Computed values

Crystal & Symmetry & System & measured & Method & Result \\
\hline
CuInSnS4 & P4122 & - & CuInSnS4 (alloy, Fd-3m): band gap 1.52 eV (UV-vis-NIR spectroscopy) & HSE06 & theoretical band gap 1.74 eV \\
orthorhombic InMgSb & Pnma, #62 & - & - & r2SCAN+rVV10 & mean Bader effective charge Q$_B$ of Mg 1.55 e; mean Bader effective charge Q$_B$ of In 0.25 e; mean Bader effective charge Q$_B$ of Sb -1.80 e \\
monoclinic Co$_2$Fe$_8$Ga & C2/m, #12 & (001) slab & - & r²SCAN & surface energy per unit area 2.26 J m⁻² \\
orthorhombic Au$_6$Cu$_5$Si & Immm, #71 & - & - & r²SCAN & bulk resistivity times mean free path along the axis where the product is largest 12.4 ×10⁻¹⁶ Ω m² \\
monoclinic yttrium diselenide & P2$_1$/c, #14 & - & - & r²SCAN & Pugh's ductility index (B/G) 1.78; longitudinal wave velocity 4.70 km s⁻¹; transverse acoustic velocity 2.67 km s⁻¹; Debye velocity 2.96 km s⁻¹; Debye temperature θ$_D$ 309 K; minimum lattice contribution to the thermal conductivity 0.69 W/m-K \\
Mg2Ge0.371Si0.629 & Fm-3m & random alloy & - & HSE06 & theoretical E$_g$^SOC 0.51 eV; theoretical bandgap bowing coefficient b 0.02 eV \\
C18H11BF2N2O2 & P21 & - & - & r2SCAN+rVV10 & theoretical smallest direct gap 1.86 eV \\
alpha-aluminium oxide & - & neutral O-site vacancy, O-rich & - & r²SCAN & defect formation enthalpy ΔH$_f$ 7.46 eV \\